Simulation summary

Within HSE06, Ca7SnN6 [Ibam] is found to have a calculated band gap of 2.09 eV.

In2Ni3Se2 shandite (ε_biax = -2.25% in the (11-20) plane) was studied in HSE06, where its calculated band gap equals 0.00 eV.

Within HSE06, CsBeMnSe3 [Cmcm] is found to have a calculated band gap of 0.00 eV.

Within HSE06, WCs2Se2S2 [Pnma] is found to have a calculated band gap of 2.51 eV.

CuAuLaCa [P3m1] was studied in HSE03+SOC, where its calculated band gap equals 0.00 eV.

ordered CdS0.25Se0.75 [Pmm2] was studied in PBEsol, where its calculated band gap equals 0.56 eV.

GdKSiTe4 [P2_1] was studied in HSE06, where its calculated band gap equals 1.82 eV.

BiKP4O12 [P2_1] was studied in HSE06, where its calculated band gap equals 6.63 eV.

Zn2OS [I-42d] was studied in HSE06, where its calculated band gap equals 2.56 eV. Experimentally, ZnO0.5S0.5 (alloy) has a band gap of 2.6 eV (film).

Heusler GaMnCo2 [Fm-3m] was studied in vdW-DF-cx, where its calculated band gap equals 0.00 eV. Experiment gives it a band gap of 0 eV (L2_1 full Heusler, metallic, no gap).

Within HSE06, BaGeS3 [P2_1/c] is found to have a calculated band gap of 3.13 eV.

ZnNa2GeO4 [P2/m] was studied in TASK, where its calculated band gap equals 3.69 eV.

Within HSE06, ordered KCd0.5Zn0.5F3 [Fm-3m] is found to have a calculated band gap of 5.60 eV.

Within HSE06, Sn4SiTe6 [Cc] is found to have a calculated band gap of 0.97 eV.

AlPdNiF6 [C2/c] was studied in HSE06, where its calculated band gap equals 3.39 eV.

CdRbCl2Br [P4/mmm] was studied in CAM-B3LYP, where its calculated band gap equals 5.37 eV.

Within r2SCAN+U, K2Co3(SO4)3(OH)2·2H2O [Cmc21] is found to have a calculated band gap of 3.65 eV.

NiAuIrTa [I-4m2] was studied in r2SCAN+rVV10, where its calculated band gap equals 0.00 eV.

Within r²SCAN, ThCu2K2S4 [C2/m] is found to have a calculated band gap of 1.30 eV. Experimentally, it has a band gap of 2.17 eV (optical measurement).

Within HSE06, troilite FeS is found to have a calculated band gap of 2.34 eV. Experimentally, it has a band gap of 0.04 eV (hexagonal troilite).

Within HSE06, Sc2H2BrCl3 [P3m1] is found to have a calculated band gap of 3.93 eV.

Within r2SCAN+rVV10, C9H19AlN2 [Pmmn] is found to have a calculated band gap of 2.50 eV.

Zn4SiS6 [Cc] was studied in HSE06, where its calculated band gap equals 2.86 eV.

Rb3PuP2O8 [C2/m] was studied in HSE06, where its calculated band gap equals 3.86 eV.